Crystal; Symmetry; Case; experiment; Method; Remark; Result
Al2S3; Cc; -; "Al2S3 (P61): cohesive energy 4.59 eV per atom (heats of formation); Al2S3 (wurtzite): density 2550 kg/m³"; DFT (r2SCAN); -; "density 2.28 g/cm³; energy above competing phases -67 meV/atom; cohesive energy 4.45 eV/atom"
KAgOsCl6; P312; Se substituting for Cl, 1 in 18; -; hybrid DFT (HSE06); -; "calculated widest gap near the Fermi level 1.333 eV; calculated gap between filled and empty levels 1.100 eV; net spin moment of the cell 5 μB; largest spin moment on one atom 1.370 μB"
K2AgAs; Cmcm, orthorhombic; -; -; r²SCAN+rVV10; -; bulk modulus 25 GPa
RbCrUO6(NO3); P2_1/c, monoclinic; -; -; DFT (r2SCAN); -; "electron mass (along b) 9.5 m_e; electron mass (along c) 9.9 m_e"
SnB2TiSe6; R-3, rhombohedral; -; -; DFT (PBEsol); -; bulk modulus 49 GPa
RuBiAs; P2_1/c, monoclinic; -; -; DFT (r2SCAN); -; "quadrupole coupling size (Bi) 605 MHz; highest NQR line (Bi) 98.7 MHz; field gradient Vzz (As) -14.5 ×10²¹ V/m²; field gradient's asymmetry (As) 0.88; quadrupole coupling size (As) 109 MHz; highest NQR line (As) 61.2 MHz"
HgBeTe2; I-42d, tetragonal; -; -; r²SCAN and r²SCAN+rVV10; -; static dielectric constant 14.6
LiFeMoO4Cl; P21/m; -; -; r²SCAN+U; -; "energy above hull 0.0 meV/atom; density 3.47 g/cm³"
RbCdCl2Br; P4/mmm, tetragonal; -; -; DFT (r2SCAN); -; electron effective mass 0.24 m_e
8H-ZnS; P63mc; -; ZnS (β, F-43m): bulk modulus 76.6 GPa; DFT (r2SCAN); -; "highest mode slope 4.9 cm-1/GPa; highest mode Gruneisen parameter 1.13; least Gruneisen parameter of modes from 50 cm-1 -1.1; bulk modulus 78 GPa"
TaWPt2; I-4m2; -; -; DFT (r2SCAN); -; "density 19.61 g/cm³; cohesive energy 7.06 eV/atom; states at Fermi level 0.872 per eV per atom"
ordered Cd0.875Zn0.125Te; F-43m, cubic; vacancy on the Te sublattice, site 16e at 0.38 0.38 0.38; -; r²SCAN+rVV10 with HSE06 band edges; further charges may be stable; zero phonon line (hole capture at charge +1) 1.19 eV
ScMg3In4; I4/mmm, tetragonal; -; -; DFT (r2SCAN); -; "mean Bader charge (Sc) 1.32 e; mean Bader charge (Mg) 1.44 e; mean Bader charge (In) -1.41 e"
RbLiMgO2; C2/m; -; -; DFT (r2SCAN); -; electron effective mass 0.43 m_e
TiTaC2; R-3m; -; -; DFT (r2SCAN); -; phonon energy below which half of the resistivity at 77 K lies 17 meV
SrHfO3; Pnma, orthorhombic; on the r2SCAN structure; SrHfO3 (Pnma): band gap 6.1 eV (film, spectroscopic ellipsometry); DD-r²SCANH with spin-orbit coupling; -; calculated band gap 6.85 eV
Y2RuPdAl4; Amm2; -; -; DFT (r2SCAN); -; "absorption of a small sphere in water (400 to 700 nm) 19 μm²/μm³; absorption of a small sphere in water (700 to 1350 nm) 5.9 μm²/μm³"
CaGa2S4; Fddd, orthorhombic; Ga on the S site, site 32h at 0.0 0.34 0.5; -; r²SCAN with HSE06 band edges; further charges may be stable; "zero phonon line (hole capture at charge -1) 2.34 eV; relaxation energy (hole capture at charge -1) 0.73 eV; emission peak if radiative (hole capture at charge -1) 1.61 eV; emission width at 300 K (hole capture at charge -1) 0.47 eV"
CaLuAgTe3; Pnma, orthorhombic; -; -; r²SCAN+rVV10; -; "shear modulus 21 GPa; Young's modulus 53 GPa"
Y6C3TeS2; C2/m; -; -; DFT (r2SCAN); -; "interband ε2 (3 eV) 4.9; interband ε2 (5 eV) 8.2"
Ca2Eu2Bi2O; I4/mmm, tetragonal; -; -; hybrid DFT (HSE06); -; calculated band gap 0.63 eV
Mn3FeBe2B4; Amm2, orthorhombic; -; -; DFT (r2SCAN); -; "shear modulus 219 GPa; Young's modulus 523 GPa"
Ga2S2Te; I4_1md, tetragonal; -; -; DFT (r2SCAN); -; "mean lattice thermal conductivity at 300 K 4.538 W/(m K); lattice thermal conductivity across the c axis at 300 K 4.499 W/(m K); mean lattice thermal conductivity at 300 K with a single isotope of each element 4.618 W/(m K)"
Pd2AgAl; P4/mmm, tetragonal; -; -; hybrid DFT (HSE06); -; volume 15.2 Å³/atom